Computed values

[r²SCAN+rVV10] BiInSn2S5 in Cmc21: ρ_calc = 5.34 g/cm³
[DFT-r2SCAN] La3BS6 in Cmc21, at 300 K: third-order force as a percentage of the second-order force for classical thermal displacements = 18, four-phonon scattering as a percentage of all scattering of heat-carrying phonons = 5, wave-like tunneling share of κ_L in percent = 8
[DFT-PBEsol] orthorhombic Pt13Ni3 in Amm2, Au substituting for Ni (next to 2 Ni and 10 Pt), substituted fraction x = 1/6: average DOS within approximately ±0.4 eV of the Fermi level = 1.468 states/eV per atom, spin polarization near the Fermi level = -19.93 %, net spin magnetisation per cell = 9.255 Bohr magnetons, maximum site-projected spin moment = 0.858 Bohr magnetons
[HSE06+SOC] tetragonal Cu2HgSiS4 in I-42m, free carriers (electrons): maximum power factor divided by relaxation time at 300 K with a Seebeck coefficient magnitude of at least 100 μV/K = 1.9 ×10¹⁰ W/(m K² s), maximum power factor divided by relaxation time at 600 K with a Seebeck coefficient magnitude of at least 100 μV/K = 5.5 ×10¹⁰ W/(m K² s), maximum power factor divided by relaxation time at 900 K with a Seebeck coefficient magnitude of at least 100 μV/K = 29 ×10¹⁰ W/(m K² s)
[DFT (LDA)] monoclinic C4H4O2 in P2_1, under 1.5 GPa pressure: conduction-band effective mass = 1.70 mₑ
[DFT-r2SCAN] monoclinic TaNb6Mo2 in C2/m: width of the hyperbolic frequency range = 0.00 eV, avg. Im ε_inter for λ from 800 to 2500 nm = 43
[DFT (LDA)] rhombohedral NiSc2SiO6 in R-3: maximum site-projected spin moment = 1.543 Bohr magnetons
[DFT-r2SCAN] orthorhombic NbMoO4 in Cmmm: B_0 = 222 GPa
[DFT-r2SCAN] wadsleyite (magnesium orthosilicate) in Imma, for T = 600 K: lattice thermal conductivity = 9.7 W/mK, κ_L (isotopically pure) = 9.7 W/mK, κ_lat (grain size 100 nm) = 7.1 W/mK, lattice thermal diffusivity = 2.5 mm²/s, volumetric heat capacity at constant volume = 3.81 MJ/(m³ K), heat-capacity-weighted anharmonic phonon linewidth as a percentage of frequency = 1.9
[PET-MAD-S 1.6 (machine-learned potential)] monoclinic Zr4Fe2Pt2SbAs3 in C2, ε_biax = -3% in the (100) plane: atomic volume = 18.1 Å³ per atom
[r²SCAN+rVV10 with HSE06 band edges] InTe in R-3m, Te vacancy: ZPL for capture of a valence-band hole (initial charge state -1) = 0.49 eV, structural relaxation energy after a defect of charge -1 captures a hole = 0.32 eV, mean phonon energy ħω for hole capture at q = -1 = 9 meV, S (Huang–Rhys, lower bound) for h⁺ capture at q = -1 = 36.3, classical nonradiative hole-trapping barrier (defect charge -1 before capture) = 0.02 eV
[r²SCAN+rVV10 shifted to the HSE06 gap] C10H10N2O2S in Cc: long-wavelength refractive index = 1.78, clamped-ion dielectric permittivity ε(∞) = 3.17, optical constant n at 589 nm = 1.83, double refraction at long wavelengths = 0.188, optical anisotropy Δn (589 nm) = 0.217, Abbe number (ν_d) = 20
[DFT-r2SCAN] monoclinic strontium pyrotantalate (Sr2Ta2O7) in C2/m: mean Sr Bader volume = 17.8 Å^3, mean Ta Bader volume = 11.3 Å^3, mean O Bader volume = 19.5 Å^3
[r²SCAN+U] orthorhombic RaMnO2Br in Cmcm: Mn spin moment magnitude (with SOC) = 3.23 Bohr magnetons
[ensemble Monte Carlo (on r²SCAN's valleys corrected by HSE06)] GaAlP2 in P-4m2: electron drift velocity reduction from E_peak to 2E_peak = 14 %, electron peak velocity v_peak = 1.30 10⁷ cm/s, applied field needed to bring electrons to 90% of their highest drift velocity = 79 kV/cm, Monte Carlo electron mobility along the field = 380 cm²/(V s), average energy per electron in an electric field of 100 kV/cm = 0.167 eV, average electron velocity over the first 50 nm at 100 kV/cm = 1.28 10⁷ cm/s
[rMS-RPBEl] monoclinic Rb4Te3Se in Pm: conduction-band effective mass = 1.00 mₑ
[DFT-PBEsol] rhombohedral SnCd4Se2Te3 in R3m: atomic volume = 25.7 Å³ per atom
[DFT-r2SCAN] tetragonal CaYAuIn in P4mm: DOS(E_F) (with SOC) = 0.54 per eV per atom
[DFT-r2SCAN] orthorhombic SrPd2Al in Pmmn: ρ(300 K) = 11.0 μΩ·cm
[DFT-r2SCAN] MgIn2SnN4 in Pmn21, (230) surface: specific surface energy = 1.55 J m⁻²
[DFT-r2SCAN] trigonal K2PtC2 in P-3m1: atomic volume = 23.7 Å³ per atom
[HSEsol+SOC] trigonal Mg3Cu2 in P-3m1: average DOS within approximately ±0.2 eV of the Fermi level = 0.418 states/eV per atom
[r²SCAN+rVV10] CsCl-type PrHg(111)/orthorhombic SrCaSi(001) interface: shortest nearest-neighbour distance across the interface = 2.74 Å, dipole-induced potential shift at the interface = 1.37 eV
[DFT-HSE06] rhombohedral NiB4 in R-3m, ε_biax = -1.6% in the (0001) plane: atomic volume = 7.0 Å³ per atom
[DFT-HSE06] orthorhombic LiBaSbS3 in Pbam: computed bandgap energy = 2.76 eV
[DFT-r2SCAN] β-Ga2O3 in C2/m, -2% uniaxial strain along [010]: lowest zone-centre optic mode frequency (negative when imaginary) = 110.1 cm-1, average κ_L at 300 K = 20.74 W/mK, direction-averaged lattice contribution to the thermal conductivity at 300 K with every element isotopically pure = 20.98 W/mK [observed: unstrained Ga2O3 (β, C2/m): thermal conductivity = 21 W/(m K)]
[DFT-r2SCAN] CaIrPdGa2 in P4/nmm: ε_2 at 3 eV excluding the intraband (Drude) term = 9.5, ε_2 at 5 eV excluding the intraband (Drude) term = 4.6
[DFT-HSE06] KNdTe2 in R-3m: magnetic moment = 0.75 μB per atom
[r²SCAN+rVV10] rhombohedral thallium bismuth selenide (TlBiSe2) in R-3m: B_0 = 43 GPa [observed: bulk modulus = 35.1 GPa (powder, equation of state under pressure)]
[r²SCAN with HSE06 band edges] cubic Ge(SeO3)2 in Pa-3, Al substituting for Ge: spectral width of the emission at T = 300 K (e⁻ capture, initial q = 0) = 0.68 eV
[DFT-r2SCAN] hexagonal MnCu3Au3 in P6_3/m: Drude plasma energy ħΩ_p = 5.04 eV, rms Fermi velocity ⟨v_F²⟩^(1/2) = 6.92 ×10⁵ m/s, resistivity–mean free path product (ρλ) = 14.0 ×10⁻¹⁶ Ω m², lowest Drude plasma frequency = 4.65 eV, maximum plasma frequency = 5.72 eV, product of bulk resistivity and mean free path (ρ_0λ) along the optimal axis = 11.2 ×10⁻¹⁶ Ω m²
[DFT-r2SCAN] hexagonal CaNi3Al2 in P6/mmm, under 2 GPa pressure: lowest zone-centre optic mode frequency (negative when imaginary) = 21.82 cm-1